Simulation summary

formula, symmetry, system, experiment, functional, remark, result
melilite-type Be2Y2SiO7, -, temperature: 300, -, Boltzmann equation in the hybrid HSE06, -, "mean lattice thermal conductivity at 300 K by the Boltzmann equation in HSE06 7.10 W/(m K); lattice thermal conductivity in its worst direction at 300 K by the Boltzmann equation in HSE06 6.85 W/(m K); ratio of the best direction's lattice thermal conductivity to the worst's at 300 K by the Boltzmann equation in HSE06 1.11; mean width of the phonons, as a share of their frequency, at 300 K by the Boltzmann equation in HSE06 1.70 %; share of the lattice thermal conductivity that is tunnelling between modes at 300 K by the Boltzmann equation in HSE06 8.51 %"
chalcopyrite copper gallium ditelluride, -, temperature: 300, thermal conductivity 7.4 W/(m K) (300 K), Boltzmann equation in the hybrid HSE06, -, "mean lattice thermal conductivity at 300 K by the Boltzmann equation in HSE06 9.93 W/(m K); lattice thermal conductivity in its worst direction at 300 K by the Boltzmann equation in HSE06 9.76 W/(m K); ratio of the best direction's lattice thermal conductivity to the worst's at 300 K by the Boltzmann equation in HSE06 1.05; mean width of the phonons, as a share of their frequency, at 300 K by the Boltzmann equation in HSE06 1.08 %"
Sc2O2Se, P-3m1, temperature: 300, -, Boltzmann equation in the hybrid HSE06, -, "mean lattice thermal conductivity at 300 K by the Boltzmann equation in HSE06 11.66 W/(m K); lattice thermal conductivity in HSE06 at 300 K in the worst direction 10.26 W/(m K); ratio of the best direction's lattice thermal conductivity to the worst's at 300 K by the Boltzmann equation in HSE06 1.20; mean width of the phonons, as a share of their frequency, at 300 K by the Boltzmann equation in HSE06 1.50 %; share of the lattice thermal conductivity that is tunnelling between modes at 300 K by the Boltzmann equation in HSE06 1.40 %"
orthorhombic vanadium(III) orthophosphate, Cmcm, temperature: 300, -, Boltzmann equation in the hybrid HSE06, without scattering by spins, mean lattice thermal conductivity at 300 K by the Boltzmann equation in HSE06 21.24 W/(m K); lattice thermal conductivity in its worst direction at 300 K by the Boltzmann equation in HSE06 18.91 W/(m K); ratio of the best direction's lattice thermal conductivity to the worst's at 300 K by the Boltzmann equation in HSE06 1.33
V3TlO8, P2_1/m, temperature: 300, -, Boltzmann equation in the hybrid HSE06, -, "mean lattice thermal conductivity at 300 K by the Boltzmann equation in HSE06 0.96 W/(m K); lattice thermal conductivity in its worst direction at 300 K by the Boltzmann equation in HSE06 0.33 W/(m K); ratio of the best direction's lattice thermal conductivity to the worst's at 300 K by the Boltzmann equation in HSE06 4.20; mean width of the phonons, as a share of their frequency, at 300 K by the Boltzmann equation in HSE06 4.28 %; share of the lattice thermal conductivity that is tunnelling between modes at 300 K by the Boltzmann equation in HSE06 34.09 %"
tellurantimony (diantimony tritelluride), -, temperature: 300, "thermal conductivity 2.4 W/(m K) (300 K, less the electrons' part)", Boltzmann equation in the hybrid HSE06+D3, relaxed again to a volume 8% smaller than its try's, "mean lattice thermal conductivity at 300 K by the Boltzmann equation in HSE06 2.03 W/(m K); lattice thermal conductivity in its worst direction at 300 K by the Boltzmann equation in HSE06 1.33 W/(m K); ratio of the best direction's lattice thermal conductivity to the worst's at 300 K by the Boltzmann equation in HSE06 1.79; mean width of the phonons, as a share of their frequency, at 300 K by the Boltzmann equation in HSE06 2.52 %; share of the lattice thermal conductivity that is tunnelling between modes at 300 K by the Boltzmann equation in HSE06 7.52 %"